compound & method & conventional cell volume \\
\hline
GdTiGe (I4/mmm, Z = 4, powder X-ray diffraction) & experiment & 251.7 Å³, or 20.98 Å³ per atom \\
Pu2Co (P-62m, 9 atoms per cell, X-ray diffraction) & experiment & 189.2 Å³, or 21.02 Å³ per atom \\
GdB6 (cubic, Pm-3m, 7 atoms per cell) & experiment & 69.27 Å³, or 9.90 Å³ per atom \\
LaMg2 (Fd-3m, Z = 8, 295 K, diffraction) & experiment & 683.8 Å³, or 28.49 Å³ per atom \\
H11C6I3N2 (P-1, 44 atoms per cell, 100 K, diffraction) & experiment & 608.5 Å³, or 13.83 Å³ per atom \\
CuAl2O4 (spinel, Fd-3m, Z = 8) & experiment & 526.3 Å³, or 9.40 Å³ per atom \\
Rb2KAlF6 (elpasolite (ordered double perovskite), Fm-3m, 40 atoms per cell, single crystal, 293 K, single-crystal X-ray diffraction) & experiment & 656 Å³, or 16.40 Å³ per atom \\
CeAl2 (Fd-3m, 24 atoms per cell, powder) & experiment & 529.5 Å³, or 22.06 Å³ per atom \\